crystal	symmetry	system	method	remark	result	expt.
MgSiO3 post-perovskite	Cmcm	at 4.5 GPa	HSE06	-	maximum first-shell bond length around oxygen 1.793 Å; volumetric strain -1.896 %	-
BaPt2Sb2 (barium platinum antimonide)	C2/m, No. 12	(110) surface, 9.5 Å thick film	LDA	doubtful: it includes the strain energy of another functional's geometry	specific surface energy 0.9 J/m2	-
CdSb-type zinc monoantimonide	-	-	BLYP	-	B_0 35 GPa	bulk modulus = 54.75 GPa (single crystal, 300 K, Hill average of ultrasonic elastic constants)
AgZn3	P-6m2	-	r2SCAN	-	product of resistivity and electron mean free path along the least favourable axis 11.0 ×10⁻¹⁶ Ω m²	-
LuCoGe3 (lutetium cobalt germanide)	I4mm, No. 107	-	HSE06	-	calculated energy band gap 0.0 eV	-
RbScO2	R-3m	at 600 K	r2SCAN	-	median phonon mean free path for heat conduction 7.1 nm; median speed of heat-carrying phonons 3.4 km s⁻¹; median τ of heat-carrying phonons 2.5 ps	-
Fe-Pt-Zn compound FePt3Zn2	P4/mmm, No. 123	-	r2SCAN	-	N(E_F) with SOC 0.44 per eV per atom; E_coh with spin-orbit coupling 4.28 eV/atom	-
Ir-Sn compound IrSn2	Fm-3m, No. 225	(111) surface, terminated by Sn over Ir	r2SCAN	-	work function Φ 4.5 eV	-